{"formula": "GeSiZr", "sg": "#43", "case": "spin-unpolarized", "xc": "r2SCAN meta-GGA", "volume [Å³ per atom]": 17.3}
{"formula": "BCaF5", "sg": "#15", "xc": "DFT (PBE)", "density [g/cm³]": 2.05, "cohesive energy [eV/atom]": 5.32}
{"formula": "CoIrMnSi", "sg": "#216", "xc": "r2SCAN meta-GGA", "largest atomic moment [μB]": 3.42, "magnetisation [T]": 1.18, "size of the spin polarisation at Fermi level [%]": 100, "lead of parallel spins over the best other order [meV per magnetic atom]": 205.9}
{"formula": "fluorite-type Al2Au", "xc": "DFT (PBEsol)", "volume [Å³ per atom]": 18.0, "experiment": "volume = 18.00 Å³/atom (diffraction)"}
{"formula": "Al4N3P", "sg": "#160", "xc": "PET-OMat-S (machine-learned potential)", "lowest optical phonon at the zone centre (negative if imaginary) [cm⁻¹]": 111.7}
{"formula": "BGaP2", "sg": "#156", "xc": "WC", "remark": "doubtful: the gap is so narrow that the bands may be inverted", "hole mass (harmonic mean over directions) [m_e]": 0.320}
{"formula": "NiW3", "sg": "#221", "xc": "DFT-LDA", "density of states within about 0.2 eV of the Fermi level [states/eV per atom]": 0.746, "mean Fermi velocity [10⁵ m/s]": 5.679, "shear modulus (Hill average) [GPa]": 92.58, "Young's modulus (Hill average) [GPa]": 252.5, "elastic constant C11 [GPa]": 358.2, "elastic constant C12 [GPa]": 283.5}
{"formula": "CsRu(PO4)2", "sg": "P-3m1", "xc": "r2SCAN meta-GGA", "net moment [μB per atom]": 0.00}
{"formula": "SnGe2", "sg": "P3m1", "case": "Sb substituting for Sn (site 2 of 2), 1 in 8", "xc": "DFT (PBEsol)", "substitution energy [eV]": 0.47}
{"formula": "BeFeIrV", "sg": "#216", "xc": "r2SCAN meta-GGA", "theoretical band gap [eV]": 0.00}
{"formula": "Al2BaIn2", "sg": "#129", "case": "spin-unpolarized", "xc": "r2SCAN meta-GGA", "density [g/cm³]": 5.24, "cohesive energy [eV/atom]": 3.19, "states at Fermi level [per eV per atom]": 0.222}
{"formula": "Cs4F4NiO", "sg": "#139", "xc": "r2SCAN+U", "energy of formation [eV per atom]": -2.40}
{"formula": "Heusler GaNi2Ta", "xc": "PET-OMAD-S (machine-learned potential)", "lowest optical phonon at the zone centre (negative if imaginary) [cm⁻¹]": 135.7}
{"formula": "AsITh", "sg": "#166", "xc": "HSE06 hybrid DFT", "theoretical band gap [eV]": 1.83}
{"formula": "SiTiY", "sg": "#129", "xc": "r2SCAN+rVV10", "density [g/cm³]": 4.45, "energy above competing phases [meV/atom]": -32, "cohesive energy [eV/atom]": 5.45}
{"formula": "MnO6Sb2Tc", "sg": "#146", "xc": "HSE06 hybrid DFT", "theoretical band gap [eV]": 2.16}
{"formula": "CsTaTe3", "sg": "#20", "xc": "r2SCAN+rVV10", "plasmonic quality −ε1/ε2 at 633 nm": 0.00, "reflectance at 633 nm [%]": 39, "transmittance of daylight through a film 10 nm thick [%]": 48, "contrast of the reflectance between polarisations at 633 nm [points]": 21}
{"formula": "C8Lu", "sg": "#191", "xc": "r2SCAN meta-GGA", "energy of formation [eV per atom]": 0.06}
{"formula": "BaBeO7P2", "sg": "#5", "xc": "r2SCAN meta-GGA", "theoretical least direct gap [eV]": 6.76}
{"formula": "AuCdLiSn", "sg": "#216", "case": "at the lattice parameters of LiMgAuSn", "xc": "r2SCAN meta-GGA", "mean distance to the nearest neighbour [Å]": 2.869, "mean distance from the Cd site to its 8 nearest neighbours [Å]": 2.869}
{"formula": "Cl4FeMn", "sg": "#18", "xc": "r2SCAN+U", "largest atomic moment [μB]": 4.49, "magnetisation [T]": 0.00, "lead of parallel spins over the best other order [meV per magnetic atom]": -30}
{"formula": "GeN2Na2", "sg": "#115", "xc": "HSEsol", "energy of formation [eV per atom]": 0.04}
{"formula": "AgBe4Li", "sg": "#216", "xc": "DFT (PBEsol)", "logarithmic mean energy of the phonons that couple [meV]": 40.9, "product of λ and the phonons' mean square energy [meV²]": 553}
{"formula": "Cs2HgK2S2", "sg": "#156", "xc": "r2SCAN+rVV10", "energy of formation [eV per atom]": -1.00}